{"formula": "Li2CoCrO4", "sg": "P2/m", "xc": "HSE", "calculated band gap [eV]": 3.66}
{"formula": "Ba2Pd", "sg": "I41/amd", "xc": "r²SCAN", "ratio of absorption cross-section to particle volume for a small sphere suspended in water at wavelengths of 400 to 700 nm [μm²/μm³]": 33, "ratio of absorption cross-section to particle volume for a small sphere suspended in water at wavelengths of 700 to 1350 nm [μm²/μm³]": 9.4}
{"formula": "YMn2GeN", "sg": "Cmcm", "xc": "r²SCAN", "logarithmic derivative of the magnetic moment with respect to volume": 1.06, "incompressibility K [GPa]": 101}
{"formula": "tetragonal NbP(001)/cubic Si(100) junction, lattice match 3", "xc": "r2SCAN+rVV10", "shortest interatomic distance across the interface [Å]": 2.42}
{"formula": "MgCu7S5Se3", "sg": "P3m1", "xc": "r²SCAN", "near-Fermi-level density of states (DOS, window half-width ≈ 0.4 eV) [states/eV per atom]": 0.760}
{"formula": "Zr5AlPb2", "sg": "I4/mcm", "case": "(101) surface, 12.3 Å film", "xc": "MACE-MPA-0 (machine-learned potential)", "E_surf [J/m2]": 1.37}
{"formula": "Cs2TeO3", "sg": "P321", "case": "holes", "xc": "r2SCAN + spin-orbit coupling", "thermopower S with 1e+18 carriers/cm³ at 300 K [μV/K]": 723, "thermopower S with 1e+19 carriers/cm³ at 300 K [μV/K]": 525, "thermopower S with 1e+20 carriers/cm³ at 300 K [μV/K]": 328, "thermopower S with 1e+21 carriers/cm³ at 300 K [μV/K]": 138}
{"formula": "GeSb2Te4", "sg": "R3m", "case": "antisite Te on the Sb sublattice, site 3a at 0 0 0.57, in the growth that favours it most", "xc": "r2SCAN+rVV10 with HSE06 band edges", "remark": "further charges may be stable", "formation energy (charge +1, Fermi level at VBM) [eV]": 0.89, "formation energy (charge 0, Fermi level at VBM) [eV]": 1.08, "formation energy (charge -1, Fermi level at VBM) [eV]": 1.24}
{"formula": "K4Si23", "sg": "Pm-3n", "xc": "vdW-DF3-opt2", "atomic volume [Å^3/atom]": 20.2, "lab value": "volume = 20.24 Å³/atom (diffraction)"}
{"formula": "Ba3V(BO3)3", "sg": "R-3", "xc": "r2SCAN+U", "μ_0M [T]": 0.11}
{"formula": "Sr2PdZn3", "sg": "Fmmm", "xc": "r²SCAN", "mean atoms-in-molecules (AIM) charge on Sr [e]": 1.36, "mean atoms-in-molecules (AIM) charge on Pd [e]": -1.19, "mean atoms-in-molecules (AIM) charge on Zn [e]": -0.51}
{"formula": "Cd3In2Se6", "sg": "R3", "xc": "r2SCAN+rVV10", "mean atoms-in-molecules (AIM) charge on Cd [e]": 0.78, "mean atoms-in-molecules (AIM) charge on In [e]": 1.15, "mean atoms-in-molecules (AIM) charge on Se [e]": -0.77}